Calculated properties

r2SCAN + SOC predicts that holes in SbPO4 in P21/m has a peak τ-scaled power factor σS²/τ at 300 K of 9.7 ×10¹⁰ W/(m K² s), a peak τ-scaled power factor σS²/τ at 600 K of 32 ×10¹⁰ W/(m K² s) and a peak τ-scaled power factor σS²/τ at 900 K of 55 ×10¹⁰ W/(m K² s).

r2SCAN+rVV10 predicts that LaHP2O7·3H2O in Aea2 has an electron effective mass m* of 15.00 m_0.

DFT (r2SCAN) predicts that Al2Co3Zr in P4/mmm has a maximum ρλ over the transport axes of 20.3 ×10⁻¹⁶ Ω m².

DFT (r2SCAN) predicts that CaAl2Si2O8 (CAS2) in P21 has a conduction-band effective mass at 25° from [10−1] of 0.51 m_0 and an effective mass of electrons in the plane perpendicular to that direction of 0.52 m_0.

TASK predicts that Al2Au2SeS3 in Cm (keeping the Au2Ga2SeS3 lattice) has a computed minimum direct band gap of 3.083 eV.

DFT (r2SCAN) gives Th4Sb3Te in Cmmm a computed electronic band gap of 0.0 eV.

hybrid DFT (HSE06) predicts that Tl3BS3 in P21/m has a high-frequency dielectric constant ε∞ of 6.84, an optical refractive index of 2.61, a n_max − n_min of 0.286, an optical reflectivity at photon energies below Eg of 0.200 and an electronic polarizability αe of 28.7 Å³ per formula unit.

hybrid DFT (HSE06) predicts that MnMgO3 in Cmcm (remark: not the ground state) has a largest atomic spin magnetic moment of 2.704 μB. As measured, MnMgO3 (R-3) has an ordered moment of 2.527 μB (for Mn, 3 K, powder neutron diffraction).

r2SCAN+U predicts that WMn2Sr3O9 in P-3m1 has an avg. Bader charge (Sr) of 1.64 e, an avg. Bader charge (Mn) of 1.81 e, an avg. Bader charge (W) of 3.17 e and an avg. Bader charge (O) of -1.30 e.

DFT (r2SCAN) gives InIr2U2 in P4/mbm a N(EF) of 1.00 per eV per atom.

DFT (PBEsol) predicts that brownmillerite In2Sr2O5 in Ima2 (remark: doubtful) has a one-third of the trace of the high-frequency dielectric tensor of 4.317 and a direction-averaged n(0) of 2.078.

hybrid DFT (HSE06) predicts that As at the Si position (As_Si) in glassy SiN1.333 (site average) (remark: this method missed its lab check in oxides; a learned potential made the glass) has a vertical charge transition level above the VBM, charge 0 to +1 of 0.53 eV, a vertical (Franck–Condon) 0 → +1 transition level below the CBM of 3.68 eV, a vertical charge transition level above the VBM, charge 0 to -1 of 3.18 eV, a vertical (Franck–Condon) 0 → -1 transition level below the CBM of 1.03 eV, a vertical charge transition level above the VBM, charge -1 to 0 of 0.75 eV and a vertical (Franck–Condon) -1 → 0 transition level below the CBM of 3.48 eV.